Formula; Symmetry; Case; Method; Result; measured
Mg2Cu; Fddd; -; PET-OMat (a learned potential that was trained on PBE), at its own relaxed structure and not DFT's; volume 18.0 Å³ per atom; volume 18.22 Å³/atom (diffraction)
Ca8P5H; I-4; -; DFT (r2SCAN); "electron density of states mass 3.6 m_e; effective density of conduction states at 300 K 1.7e+20 per cm³; distance to the next conduction band 0.18 eV; hole mass 0.99 m_e; hole density of states mass 1.9 m_e; effective density of valence states at 300 K 6.8e+19 per cm³"; -
BaAl2Te4; P4/nbm; erbium incorporated on the barium sublattice, in the growth that favours it most; r2SCAN+rVV10 with HSE06 band edges; formation energy with Fermi level in mid gap 0.65 eV; -
Sr2CaO3; Fddd; holes; HSE06 + SOC; "highest power factor over relaxation time (300 K) 33 ×10¹⁰ W/(m K² s); highest power factor over relaxation time (600 K) 68 ×10¹⁰ W/(m K² s); highest power factor over relaxation time (900 K) 79 ×10¹⁰ W/(m K² s)"; -
ordered Hg0.2Zn0.8Se0.8Te0.2; Imm2; -; Stillinger-Weber (force field); lowest optical phonon at the zone centre (negative if imaginary) 43.66 cm⁻¹; -
BaSrAg2S2F2; P4mm; -; r2SCAN shifted to the HSE06 gap; "calculated onset above band gap 0.03 eV; onset of direct absorption at 10 per μm 3.86 eV; direct absorption at 589 nm 0.00 per μm; efficiency of an ideal solar cell 0.5 μm thick by direct absorption 13.5 %"; -
Co3NiMn4; Im-3m; -; MACE-MPA-0 (machine-learned potential); lowest optical phonon at the zone centre (negative if imaginary) 123.3 cm⁻¹; -
Cs2SnIBrCl2; I4mm; -; r2SCAN+rVV10; "electron density of states mass 0.79 m_e; effective density of conduction states at 300 K 1.8e+19 per cm³; distance to the next conduction band 0.00 eV; hole mass 0.25 m_e; hole density of states mass 0.82 m_e; effective density of valence states at 300 K 1.9e+19 per cm³"; -